Computed values

## CdGe2I6 (space group P-31m), (0001) surface
r2SCAN+D4 results
surface ionization energy: 6.11 eV

## Sn2GeSeTe2 (space group P3m1), (11-20) surface, film 4.3 angstroms in thickness
SCAN results
surface ionization energy: 4.71 eV

## titanium dioxide(B), (100) surface, film 17.3 angstroms in thickness
hybrid DFT (HSE06) results
surface ionization energy: 8.54 eV
measured: TiO2 (anatase, I41/amd): surface ionisation energy = 7.3 eV (valence band maximum relative to vacuum)

## Tl3Br2I (space group P-6m2), (11-20) surface, film 4.5 angstroms in thickness
DFT-PBEsol results
surface ionization energy: 5.25 eV

## 2H-molybdenum ditelluride, two-dimensional crystal, 2-layer stack
DFT-PBEsol results
surface ionization energy: 4.88 eV
measured: MoTe2 (P63/mmc): surface ionisation energy = 4.9 eV ((0001) face, photoemission)

## Cs4PBr (space group R-3m), (11-20) surface, film 6.2 angstroms in thickness
DFT (r2SCAN) results
surface ionization energy: 1.65 eV

## BaSi2O5 (space group Pmn21), (010) surface
r2SCAN+rVV10 results
surface ionization energy: 5.03 eV

## alpha-germanium selenide, two-dimensional crystal, 3-layer stack
DFT (r2SCAN) results
surface ionization energy: 4.73 eV
measured: GeSe (orthorhombic layered, Pnma): surface ionisation energy = 5.48 eV (XPS)

## YCaAsS (space group P4/mmm), (110) surface, film 11.4 angstroms in thickness
DFT-PBE results
surface ionization energy: 3.94 eV

## ε-indium monoselenide, two-dimensional crystal, 1-layer
DFT (LDA) results
surface ionization energy: 6.22 eV

## stishovite (SiO2) (space group P42/mnm), (100) surface, 12.7 Å film
PBE0@PBE results
surface ionization energy: 10.35 eV
measured: SiO2 (amorphous): surface ionisation energy = 9.4 eV

## MoSe2, sheet, two layers, parallel, Se over Se
PBE+D3(BJ) results
ionization energy: 5.27 eV

## zinc-blende gallium phosphide, (110) surface, film 7.7 angstroms in thickness
SCAN results
surface ionization energy: 5.64 eV
measured: surface ionisation energy = 6.01 eV ((110) face)

## zinc-blende ZnSe (space group F-43m), (110) surface, film 10.0 angstroms in thickness
DFT-PBEsol results
surface ionization energy: 5.66 eV
measured: surface ionisation energy = 6.82 eV ((110) face, photothreshold)

## Zn3S2Se (space group Cc), (010) surface, 17.2 Å film
PBE+D3 results
surface ionization energy: 5.84 eV

## zinc-blende cadmium telluride, (110) surface, film 11.7 angstroms in thickness
revPBE results
surface ionization energy: 5.20 eV
measured: surface ionisation energy = 5.8 eV ((110) face)

## InSbSeTe2, two-dimensional crystal, at the lattice parameters of BiSbSeTe2
DFT-PBEsol results
remark: doubtful
ionization energy: 5.51 eV

## tungsten disulfide (WS2), two-dimensional crystal
HSE03 results
ionization energy: 6.05 eV

## alpha-lithium oxide, (111) surface, film 10.7 angstroms in thickness
HSE06@PBE results
surface ionization energy: 5.22 eV

## indium gallium sulfide (InGaS2), two-dimensional crystal
r2SCAN+D3(BJ) results
remark: doubtful
ionization energy: 6.46 eV

## A-type scandium oxide, (10-11) surface, film 10.3 angstroms in thickness
DFT-PBEsol results
surface ionization energy: 2.67 eV

## Hg2PBr (space group R3m), (11-20) surface, film 8.7 angstroms in thickness
DFT-PBE results
surface ionization energy: 5.43 eV

## potassium beryllium oxide (K2BeO2) (space group P21/c), (010) surface
DFT (r2SCAN) results
surface ionization energy: 3.01 eV

## 3R-molybdenum disulfide (space group R3m), two-dimensional crystal, 4-layer stack
DFT (r2SCAN) results
remark: doubtful
surface ionization energy: 5.25 eV
measured: MoS2 (2H monolayer, P63/mmc): surface ionisation energy = 6.02 eV (monolayer, UPS)

## NaYAsBr (space group R3m), (11-20) surface, 8.2 Å film
DFT (LDA) results
surface ionization energy: 4.47 eV

## bismuth oxyselenide (Bi2O2Se) (space group I4/mmm), (101) surface, film 3.7 angstroms in thickness
DFT (LDA) results
surface ionization energy: 5.37 eV
measured: Bi2O2Se (I4/mmm): surface ionisation energy = 5.1 eV (n-type, valence band level)

## CaFCl (space group P63/mmc), (11-20) surface, 3.9 Å film
DFT-PBE results
surface ionization energy: 8.06 eV

## SbGaSe2Te, two-dimensional crystal
DFT (r2SCAN) results
remark: doubtful
ionization energy: 4.44 eV

## sodium bismuth sulfide (NaBiS2) (space group R-3m), (11-20) surface, film 6.0 angstroms in thickness
DFT-PBEsol results
surface ionization energy: 4.52 eV

## zinc-blende indium phosphide (space group F-43m), (110) surface, film 12.6 angstroms in thickness
DFT-PBE results
surface ionization energy: 5.19 eV
measured: surface ionisation energy = 5.77 eV (single crystal, (110) face, 1x1 surface)

## BiSb3SeTe5 (space group Cm), two-dimensional crystal, 2-layer stack
DFT (LDA) results
surface ionization energy: 5.04 eV

## zinc tungstate (ZnWO4) (space group C2/c), two-dimensional crystal, 3-layer stack
vdW-DF-cx results
surface ionization energy: 7.67 eV